First-principles data

Task: estimate the r²SCAN+rVV10 result for Ag2La5N2 in Ima2.
Answer: DOS(E_F) 0.73 per eV per atom

Q: What does an estimate of Ce³⁺'s light (r²SCAN+U ΔSCF and a learned potential's force constants) give for olivine-type Ca2Se4Si?
A: The estimated Ce³⁺ Stokes shift is 0.32 eV and the est. emission FWHM per band (Ce³⁺ doublet, 300 K) is 218 meV.

Q: What does PBEsol+DMFT give for substitutional Cl on the S site (4-fold site) in LaNiS3Sc in P2_1/m (1 of 12 replaced)?
A: The largest screened d-shell local moment in the paramagnetic phase is 0.099 Bohr magnetons and the max. instantaneous d moment is 0.959 Bohr magnetons.

Q: What does r²SCAN give for HfPt6Zr in P6_3/mmc?
A: The R at λ = 450 nm is 56 %, the R at λ = 550 nm is 55 %, the R at λ = 633 nm is 55 % and the R at λ = 650 nm is 55 %.

Task: estimate the PBEsol result for Hf4O4TiZr3 in Cm.
Answer: density of electronic states g(E) within roughly 0.4 eV on either side of the Fermi level 0.354 states/eV per atom and ΔH_mix relative to HfTiO (P2/m) and HfZrO (P2/m) 11.04 meV per atom

Q: What does r²SCAN give for Ga2Sr in P6/mmm?
A: The V_zz at the Sr nucleus is -0.75 ×10²¹ V/m², the quadrupole asymmetry parameter for strontium is 0.00, the abs(C_Q) for Sr is 5.55 MHz, the highest Sr NQR frequency is 0.925 MHz, the V_zz at the Ga nucleus is 3.88 ×10²¹ V/m² and the quadrupole asymmetry parameter for gallium is 0.00.

Task: estimate the HSE06+D3 result for Br3Hg2I in Cm (1 GPa).
Answer: lattice parameter a 7.059 Å, length of lattice vector b 4.494 Å, cell parameter along the c axis 12.57 Å, ρ_calc 6.396 g/cm3, avg. NN distance r_NN 2.509 Å and d_min(Hg–first shell) 2.476 Å

Task: estimate the AM05 result for AlSc3 in I4/mmm.
Answer: calculated VBM–CBM gap 0.00 eV

Q: What does r²SCAN with HSE06 band edges give for a vacancy on the Be sublattice in bromellite (BeO) (in the growth regime where the defect forms most readily) (remark: further charges may be stable)?
A: The formation energy (E_F = E_g/2) is -0.23 eV.

Task: estimate the r²SCAN result for tin-119 Mössbauer spectra of CuS3ScSn in Pnma.
Answer: isomeric shift of Sn referred to CaSnO3 or SnO2 4.00 mm/s, quadrupole splitting (QS) at the Sn site -0.08 mm/s, V_zz at the Sn nucleus 0.90 ×10²¹ V/m² and quadrupole asymmetry parameter for tin 0.82

Task: estimate the r²SCAN result for La2O6ScY in P2_1/c.
Answer: one-dimensional r.m.s. amplitude of vibration of lanthanum atoms at 298 K 0.077 Å, one-dimensional r.m.s. amplitude of vibration of yttrium atoms at 298 K 0.065 Å, one-dimensional r.m.s. amplitude of vibration of scandium atoms at 298 K 0.065 Å and one-dimensional r.m.s. amplitude of vibration of oxygen atoms at 298 K 0.092 Å

Q: What does r²SCAN+rVV10 give for the (105) surface of BaMnSb2 in I4/mmm (ending in half a plane of Sb over Mn)?
A: The half the trace of the surface stress tensor (tensile positive) is 0.4 N/m.

Q: What does r²SCAN give for BaSrGa2 in Amm2?
A: The total magnetic moment per atom is 0.10 Bohr magnetons per atom.

Q: What does r²SCAN give for AuCaO2 in C2/m?
A: The b-axis hole effective mass is 0.34 m_0, the hole eff. mass (30° from ab-plane normal) is 0.91 m_0 and the effective mass of holes at an angle of 3° to [101] is 2.7 m_0.

Task: estimate the r²SCAN result for AuGe2In6 in P-62m.
Answer: Ge 4s electron count per atom (filled states) 1.5, barycentre of the filled part of the Ge 4s band referenced to the Fermi energy -7.95 eV, Ge 4p electron count per atom (filled states) 2.7 and barycentre of the filled part of the Ge 4p band referenced to the Fermi energy -3.13 eV

Task: estimate the HSE06 result for O13Te5Tm2 in P-1 (remark: 4f levels left out).
Answer: calculated VBM–CBM gap 4.16 eV

Q: What does HSEsol give for Ti4ZrN4 in I4/m?
A: The V/N is 10.7 Å3/atom.

Task: estimate the r²SCAN result for ScHf6TiN10 in Cm (anion: N).
Answer: hydrolysis energy (forming NH3) -1.59 eV per H₂O

Task: estimate the DD-RSH-CAM result for substitutional Li on the Be site in As3Be2PSi2 in C2.
Answer: charge-state transition level (0/-1) referenced to the VBM 0.05 eV and charge-state transition level (0/-1) under the CBM 1.60 eV

Task: estimate the r²SCAN result for Al3Hf2Ni in R-3m.
Answer: 11 component of the elastic stiffness tensor in Voigt notation 272 GPa, 12 component of the elastic stiffness tensor in Voigt notation 70.5 GPa, 13 component of the elastic stiffness tensor in Voigt notation 73.6 GPa, 33 component of the elastic stiffness tensor in Voigt notation 285 GPa, 44 component of the elastic stiffness tensor in Voigt notation 109 GPa and 14 component of the elastic stiffness tensor in Voigt notation -2.5 GPa

Q: What does GW (G0W0 from r²SCAN) give for Cu3TaTe4 in P-43m?
A: The calculated minimum direct energy gap is 2.18 eV, the quasiparticle renormalization factor Z at the VBM is 0.74, the quasiparticle renormalization factor Z at the CBM is 0.75, the calculated E_g^SOC is 1.64 eV and the calculated minimum direct band gap with spin-orbit coupling is 2.17 eV.

Task: estimate the r²SCAN result for AgAl4Si3Sr2 in P-4m2.
Answer: Sr 4d partial density of states at the Fermi level per eV per Sr atom 0.33, Ag 4d partial density of states at the Fermi level per eV per Ag atom 0.053, Al 3p partial density of states at the Fermi level per eV per Al atom 0.26 and Si 3p partial density of states at the Fermi level per eV per Si atom 0.13

Q: What does r²SCAN give for GaMgPt4Sc2 in R-3m?
A: The D(E_F) with spin-orbit interaction is 0.44 per eV per atom.

Q: What does r²SCAN give for Ir5V2W in Pbam?
A: The mean Bader charge on vanadium atoms is 1.31 e, the mean Bader charge on tungsten atoms is 0.82 e and the mean Bader charge on iridium atoms is -0.69 e.

Task: estimate the r²SCAN+rVV10 shifted to the HSE06 gap result for C15H15BrN2O3 in P-1.
Answer: threshold energy for direct absorption of 1 per micrometer 3.99 eV, calculated excess of the optical onset over the energy gap 0.08 eV, threshold energy for direct absorption of 10 per micrometer 4.09 eV, linear absorption coefficient (direct transitions, 589 nm) 0.00 per μm and ideal solar cell efficiency η (thickness L = 0.5 μm, direct absorption) 0.0 %

Q: What does HSE06 + spin-orbit coupling give for holes in HfVO4F in C2/m (remark: The holes are so heavy that they may hop rather than move in bands, which the calculation assumes)?
A: The thermoelectric power at 600 K and a carrier density of 1e+18 cm⁻³ is 805 μV K⁻¹, the thermoelectric power at 600 K and a carrier density of 1e+19 cm⁻³ is 607 μV K⁻¹, the thermoelectric power at 600 K and a carrier density of 1e+20 cm⁻³ is 408 μV K⁻¹ and the thermoelectric power at 600 K and a carrier density of 1e+21 cm⁻³ is 204 μV K⁻¹.

Task: estimate the r²SCAN+U result for AuCr(SO4)2 in C2/m (remark: has imaginary modes; without LO-TO splitting).
Answer: maximum zone-center phonon frequency (no LO-TO splitting) 1226 cm^-1

Task: estimate the r²SCAN result for Ge4In2Ir4Sr in I-42m.
Answer: VB1–VB2 splitting 0.42 eV

Q: What does PET-OMAD-S (machine-learned potential) give for Al7AuLa2 in P4mm?
A: The c44 is 33.91 GPa, the Poisson's ratio (Hill) is 0.312, the longitudinal acoustic velocity (polycrystalline average) is 4.658 km/s, the S-wave velocity of the polycrystalline material is 2.433 km/s and the Debye characteristic temperature from elastic data is 296.4 K.

Q: What does WC give for a neutral vacancy on the Cs sublattice in Cl5Cs2Ni in I4mm (32-atom supercell, referenced to the pure elements) (remark: doubtful: it includes the strain energy of another functional's geometry)?
A: The formation enthalpy is 5.39 eV.

Task: estimate the r²SCAN result for La3RhPd2 in Cmmm.
Answer: Drude plasma frequency 4.35 eV, v_F,rms 5.39 ×10⁵ m/s, electrical resistivity times electron MFP 14.8 ×10⁻¹⁶ Ω m², smallest intraband plasma frequency 4.14 eV, max. plasma freq. 4.56 eV and resistivity scaling figure of merit ρλ for the best axis 14.1 ×10⁻¹⁶ Ω m²

Task: estimate the r²SCAN+rVV10 result for the (001) AgBaCuSb2 surface in P4/nmm (outermost layer Cu, subsurface 2 Sb).
Answer: electron work function 4.40 eV